Computed values

TaPt₃ in P2₁/m
functional: DFT (r2SCAN)
volume: 15.6 Å³ per atom
lab value: volume = 15.35 Å³/atom (diffraction)

TmMoO₄F in C2/m, Hᵢ, in the growth that favours it most
functional: r2SCAN with HSE06 band edges
formation energy with Fermi level in mid gap: 0.21 eV

YZrNi₁₀ in Pmmm
functional: DFT (r2SCAN)
field gradient Vzz (Y): 7.03 ×10²¹ V/m²
field gradient's asymmetry (Y): 0.02
field gradient Vzz (Zr): 9.54 ×10²¹ V/m²
field gradient's asymmetry (Zr): 0.06
quadrupole coupling size (Zr): 40.6 MHz
highest NQR line (Zr): 12.2 MHz

MnSn₂Se₃ in Pnma
functional: r2SCAN+rVV10 shifted to the HSE06 gap
calculated onset above band gap: 0.36 eV
onset of direct absorption at 10 per μm: 1.88 eV
direct absorption at 589 nm: 18 per μm
efficiency of an ideal solar cell 0.5 μm thick by direct absorption: 21.5 %

ordered SrSe₀.₂₅S₀.₅Te₀.₂₅ in Pmmm
functional: DFT (r2SCAN)
formation energy: -2.29 eV per atom

BiNiTaO₆ in P4₂nm
functional: r2SCAN+U and HSE06
remark: signs depend on the cell's orientation
piezoelectric strain coefficient (d15): -10.3 pC/N
piezoelectric strain coefficient (d31): -2.3 pC/N
piezoelectric strain coefficient (d33): 1.6 pC/N

Mn2Si4O11 in P-1
functional: hybrid DFT (HSE06)
calculated band gap: 3.82 eV

SnS0.5Te0.5 in Pnma, random alloy
functional: r2SCAN+rVV10
volume: 28.8 Å³ per atom